{"compound": "Y6CrO12", "space_group": "R-3", "method": "hybrid DFT (HSE06)", "calculated Eg [eV]": 1.9}
{"compound": "BaGeO3", "space_group": "P-62m", "method": "DFT (r2SCAN)", "calculated Eg [eV]": 3.9}
{"compound": "Sc3In2GaN6", "space_group": "P3m1", "method": "DFT-PBEsol", "calculated Eg [eV]": 1.3}
{"compound": "SnVF5", "space_group": "Immm", "system": "spins alternating (110) planes", "method": "hybrid DFT (HSE06)", "remark": "doubtful: the cells may be in different spin or electronic states, so their differences needn't come from the stated change", "calculated Eg [eV]": 3.4}
{"compound": "NaCl-type TbN", "method": "PBE0", "remark": "4f levels left out", "calculated Eg [eV]": 1.4}
{"compound": "RbKNaH3", "space_group": "P21/m", "method": "hybrid DFT (HSE06)", "calculated Eg [eV]": 4.1}
{"compound": "InGaAl8As4P6", "space_group": "Pm", "system": "ε_biax = -0.75% in the (001) plane", "method": "hybrid DFT (HSE06)", "calculated Eg [eV]": 2.0}
{"compound": "ScIn3F6", "space_group": "Fmmm", "method": "hybrid DFT (HSE06)", "calculated Eg [eV]": 2.0}
{"compound": "AgVTe4", "space_group": "C2/m", "method": "hybrid DFT (HSE06)", "calculated Eg [eV]": 0.0}
{"compound": "HgSb2O6", "space_group": "P-31m", "method": "DD-RSH-CAM with spin-orbit coupling", "calculated Eg [eV]": 3.3}
{"compound": "orthorhombic FeSi2", "method": "DD-r²SCANH", "calculated Eg [eV]": 1.2, "experimental value": "band gap 0.85 eV (orthorhombic β, 298 K, direct)"}
{"compound": "Ni2CrV3(PO4)6", "space_group": "P1", "method": "hybrid DFT (HSE06)", "calculated Eg [eV]": 1.5}
{"compound": "ZnHgSSe", "space_group": "Cc", "method": "DFT-PBEsol", "calculated Eg [eV]": 0.2}
{"compound": "TaV2S6", "space_group": "R-3", "method": "rVV10", "calculated Eg [eV]": 0.0}
{"compound": "Ba2SiTe4", "space_group": "P2_1/m", "method": "DFT (r2SCAN)", "calculated Eg [eV]": 1.5}
{"compound": "Zn2CdHgS3Se", "space_group": "Pm", "system": "(001) in-plane biaxial strain of +2.4%, no out-of-plane cell relaxation", "method": "RS-DDH", "calculated Eg [eV]": 1.5}
{"compound": "TaTi3C2Si2", "space_group": "Pmm2", "system": "under 3 GPa pressure", "method": "OFR2", "calculated Eg [eV]": 0.0}
{"compound": "As2SO2", "space_group": "C2", "method": "HSE12", "calculated Eg [eV]": 4.0}
{"compound": "Zr2Pt2PbSn", "space_group": "R3m", "method": "B1WC", "calculated Eg [eV]": 1.5}
{"compound": "K2TlVO4", "space_group": "Pmmn", "method": "hybrid DFT (HSE06)", "calculated Eg [eV]": 4.4}
{"compound": "MgCd4O5", "space_group": "I4/mmm", "system": "start: HSE06", "method": "GW (G₀W₀@HSE06)", "calculated Eg [eV]": 1.7}
{"compound": "MgNb2O6", "space_group": "P-31m", "method": "evGW0@PBEsol", "calculated Eg [eV]": 5.1, "experimental value": "MgNb2O6 (Pbcn): optical gap 4.2 eV (single crystal, 15 K, optical absorption edge)"}
{"compound": "Nb2MnFeIr2Al2", "space_group": "P-4m2", "system": "ε_biax = +0.75% in the (001) plane", "method": "DFT (LDA)", "calculated Eg [eV]": 0.0}
{"compound": "Ag3MnCr2Se6", "space_group": "C2/m", "method": "hybrid DFT (HSE06)", "calculated Eg [eV]": 0.0}
{"compound": "ZrMoCrN3", "space_group": "Imm2", "method": "PBEsol+DMFT", "calculated Eg [eV]": 0.0}
{"compound": "Th4N2Bi2SO", "space_group": "C222", "system": "ε_biax = +1.5% in the (100) plane", "method": "hybrid DFT (HSE06)", "calculated Eg [eV]": 0.6}
{"compound": "BiAuS2", "space_group": "R-3m", "method": "r²SCAN+rVV10", "calculated Eg [eV]": 1.0}
{"compound": "SrPbGe2O6", "space_group": "Fm-3m", "method": "M06-2X", "calculated Eg [eV]": 5.4}
{"compound": "TlGeI2Br", "space_group": "I4cm", "method": "r²SCAN+rVV10", "calculated Eg [eV]": 1.0}